Reported measurements

composition	volume of the conventional unit cell (experimental) [Å³]
CuAl2O4 (Fd-3m, 56 atoms per cell, powder X-ray diffraction at room temperature)	527.6
CuCoMnGa (F-43m, 16 atoms per cell, powder X-ray diffraction)	199.9
TbSiIr (Pnma, 12 atoms per cell, diffraction)	214.5
P10Au7I (P-31m, Z = 1, diffraction)	367.9
YCo2B2 (I4/mmm, Z = 2, diffraction)	118.4
Cs2ZrCu3F12 (R-3m, hexagonal axes, Z = 3, 292 K, diffraction)	906.8
Ga7Rb (hR16, R-3m, hexagonal axes, 48 atoms per cell)	1078
Fe2O3 (hematite, R-3c, hexagonal axes, 30 atoms per cell)	302.7
Dy4RhIn (F-43m, 96 atoms per cell, X-ray diffraction)	2485
C16H18Cu3N2O18P4 (P-1, Z = 1, 295 K, diffraction)	619
Bi2Te4O11 (P21/c, Z = 4, diffraction)	1047
BCl (P42/nmc, 16 atoms per cell, diffraction)	356.7
(NH4)2PdCl6 (I1_1 cubic, Fm-3m, Z = 4)	970.3
SiO2 (stishovite, P42/mnm, 6 atoms per cell)	46.62
Na2Te2O5 (C2/c, 72 atoms per cell, diffraction)	1081
Mg2SnO4 (spinel, Fd-3m, 56 atoms per cell)	635.4
Ti2Co (cubic, Fd-3m, Z = 32)	1443
SrAsH3O5 (Pbca, Z = 8, diffraction)	904.8
ZnI2 (HgI2 type (C13), tetragonal, P42/nmc, 6 atoms per cell, 298 K)	221.8
CsSnI3 (α, cubic perovskite, Pm-3m, Z = 1, high-temperature phase, stable above 426 K)	240.5
YBe2B5O11 (Pna21, 76 atoms per cell, 293 K, diffraction)	737.9
Mo6Te6I2 (R-3, hexagonal axes, 42 atoms per cell)	1063
In2Mo6Se6 (hexagonal quasi-1D chain structure, P63/m, 14 atoms per cell, X-ray diffraction)	305
Cu3Au (Cu3Au I, Pm-3m, Z = 1, single crystal, 298 K, X-ray diffraction)	52.69